{"formula": "Ti (P63/mmc, polycrystal): Enthalpy of the composition-invariant bcc (beta) to hcp (massive alpha) transformation in Ti with 10.0 wt% (4.7 at%) Ag, H(hcp) minus H(bcc) at the transformation temperature; negative means heat is released (uncertainty 40 cal/mol)", "source": "measured", "value [cal/mol]": -640}